When Rb2CaZnAs2 (Ibam, No. 72) is calculated with r2SCAN with spin–orbit coupling, the spin splitting of the valence band is 0.00 meV, the spin-splitting coefficient α_VB is 0.00 eV Å, the SOC-induced conduction-band spin splitting is 0.00 meV and the CB spin-splitting coefficient α is 0.00 eV Å. We ran r2SCAN+U on CaMn2(P2O7)2 (P1, No. 1) and found that its average QTAIM atomic volume of Ca is 12.4 Å3, its average QTAIM atomic volume of Mn is 8.4 Å3, its average QTAIM atomic volume of P is 2.8 Å3 and its average QTAIM atomic volume of O is 15.1 Å3. We ran DFT (r2SCAN) on LaYMg6 (R-3m, No. 166) and found that its dip position in the reflection spectrum is 720 nm and its reflectivity at the dip wavelength is 54 %. We ran DFT (r2SCAN) on Sr2CeOsO6 (P21/c) and found that its average QTAIM atomic volume of Sr is 16.7 Å3, its average QTAIM atomic volume of Ce is 15.5 Å3, its average QTAIM atomic volume of Os is 11.5 Å3 and its average QTAIM atomic volume of O is 13.6 Å3. We ran r2SCAN+rVV10 on NaBiIn4S8 (R3m, No. 160) and found that its minimum indium–sulfur bond distance d_min is 2.51 Å, its minimum sodium–sulfur bond distance d_min is 2.57 Å and its minimum bismuth–sulfur bond distance d_min is 2.68 Å. We ran r2SCAN+rVV10 on cubic ZrO2(111) deposited on Ge(111) and found that its work per unit area to separate the interface into two free surfaces is 0.83 J/m², its shortest nearest-neighbor distance across the interface is 1.92 Å and its interface dipole potential step ΔV is -0.53 eV. When Sc5ZrIn6 (Immm, No. 71) is calculated with DFT (r2SCAN), the average QTAIM atomic volume of Sc is 13.7 Å3, the average QTAIM atomic volume of Zr is 20.0 Å3 and the average QTAIM atomic volume of In is 29.7 Å3. We ran hybrid DFT (HSE06) on CsPO3 (P21/c, No. 14) and found that its calculated smallest valence-to-conduction band separation at the same k-point is 7.13 eV and its bandgap calculated with spin–orbit coupling (SOC) is 7.12 eV. We ran hybrid DFT (HSE06) on GaSe (C2/m) and found that its calculated monolayer energy gap is 2.78 eV. We ran DFT (r2SCAN) on Al2Si8C7N3 (P-4m2, No. 115) and found that its calculated VBM–CBM gap is 0.00 eV. We ran DFT (r2SCAN) on Li2CuO2 (C2/m, No. 12) and found that its magnetization M is 0.00 Bohr magnetons per atom. In the lab, Li2CuO2 (Immm) shows a saturation moment per atom of 0.198 μB (single crystal, in a saturating field, 1.45 K, pulsed-field magnetization to 60 T). When La7In3N2 (Cmmm, No. 65) is calculated with DFT (r2SCAN), the CIELAB lightness is 79, the a* (CIELAB colour) is 1, the b* coordinate in CIELAB colour space is 8 and the metric chroma C*_ab is 8. When CrTiAsO6 (P-31c) is calculated with r2SCAN+U, the relative change in magnetic moment per unit volumetric strain, (dM/M)/(dV/V) is 0.25 and the bulk modulus (K) is 205 GPa. We ran DFT (r2SCAN) on Ba3BP3O12 (Ibca, No. 73) and found that its shear elastic modulus is 29 GPa and its Young's modulus of elasticity is 75 GPa. We ran DFT (PBEsol) on CdMgS2 (I-42d, No. 122) (lattice fixed to that of PbMgS2) and found that its reciprocal of the direction-averaged inverse hole effective mass is 0.478 mₑ. We ran DFT (r2SCAN) on Hg(OH)F (P212121, No. 19) and found that its strongest infrared line wavenumber is 2815 cm-1, its intensity of the strongest infrared line is 2929 km/mol, its combined IR intensity of all vibrational modes is 4116 km/mol and its highest infrared-active longitudinal optical mode frequency is 2970 cm-1. When Ti3IrCuIn3 (P-6, No. 174) is calculated with DFT (PBEsol), the lowest zone-centre optic mode frequency (negative when imaginary) is 82.45 cm-1. When CsZnAs(11-20) (P-6m2, No. 187) (film thickness 6.3 Å) is calculated with hybrid DFT (HSE06), the average distance from each atom to its closest neighbor is 2.758 Å, the separation of the film's two opposite outermost atomic planes is 5.326 Å and the shortest interatomic contact is 2.312 Å. When TlInP2S6 (P-1, No. 2) is calculated with r2SCAN+rVV10, the VB1–VB2 splitting is 0.10 eV. When Pt7In (Fm-3m, No. 225) is calculated with DFT (r2SCAN), the reflectivity for light of wavelength 450 nm is 61 %, the reflectivity for light of wavelength 550 nm is 67 %, the reflectivity for light of wavelength 633 nm is 72 % and the reflectivity for light of wavelength 650 nm is 73 %. When Sr2CuN2 (I4/mmm, No. 139) is calculated with hybrid DFT (HSE06) (remark: doubtful: it includes the strain energy of another functional's geometry), the formation energy from the elements is -0.28 eV per atom. When monoclinic UFeGe is calculated with DFT (r2SCAN), the magnetization M is 0.00 Bohr magnetons per atom. We ran G0W0 from r2SCAN, before the exciton on Sc3RhS6 (Fdd2, No. 43) and found that its one-shot GW bandgap before subtracting the exciton binding energy is 2.39 eV. When CsGeSbI6 (P312, No. 149) (at 2 GPa) is calculated with hybrid DFT (HSE06), the a-axis length is 7.706 Å, the c-axis lattice parameter is 7.532 Å, the density is 4.668 g/cm3, the average distance from each atom to its closest neighbor is 3.037 Å, the minimum distance from Sb to its nearest neighbors is 2.993 Å and the longest Sb bond length in the first coordination shell is 2.993 Å. We ran DFT (r2SCAN) on TiFe2Pd9 (P4/mmm, No. 123) and found that its worst-axis ρ_0λ is 30.4 ×10⁻¹⁶ Ω m² and its current spin polarization is 42 %. When B2AsP (P-4m2) (at 600 K) is calculated with DFT (r2SCAN), the cutoff frequency for 50% of the phonon heat transport is 153 cm-1 and the cutoff frequency for 90% of the phonon heat transport is 245 cm-1. We ran r2SCAN+rVV10 on K3PuSb2Te6 (C2/m, No. 12) and found that its convex hull distance ΔE_hull is 4 meV/atom, its cohesive energy (E_coh) is 3.15 eV per atom and its density is 5.32 g/cm3. When Hf6PdCu (I4/mmm, No. 139) is calculated with DFT (r2SCAN), the hyperbolic window width is 0.00 eV and the average interband contribution to Im(ε) in the 800–2500 nm range is 46. When Ir on the Ge site (IrGe) in Ti4Co7Ge6 (Im-3m, No. 229) (1 of 12 replaced) is calculated with optPBE-vdW, the electronic density of states near the Fermi level (within about 0.4 eV) is 0.687 states/eV per atom. When Ga4B2N4AsP (Cm) is calculated with SCAN, the calculated E_g (direct) is 1.269 eV. We ran r2SCAN+rVV10 with HSE06 band edges on a Se vacancy (VSe) in AgCuCdSnSe4 (I-4, No. 82) (at the allowed chemical potentials that minimize its formation energy) (remark: further charges may be stable) and found that its E_f(q = +2, E_F = E_VBM) is 2.28 eV and its E_f(q = 0, E_F = E_VBM) is 1.68 eV. When GdSbO2Br2 (P4mm, No. 99) is calculated with r2SCAN+rVV10, the conduction-band effective mass is 0.31 mₑ.